{"formula": "MnO2 (manganese(IV) oxide)", "sg": "Pbca, #61", "xc": "r2SCAN meta-GGA", "volume [Å³ per atom]": 9.6, "expt.": "MnO2 (P42/mnm): volume = 9.25 Å³/atom (diffraction)"}
{"formula": "Al3AsSb2", "sg": "I-4m2, #119", "xc": "DFT (PBEsol)", "volume [Å³ per atom]": 26.9}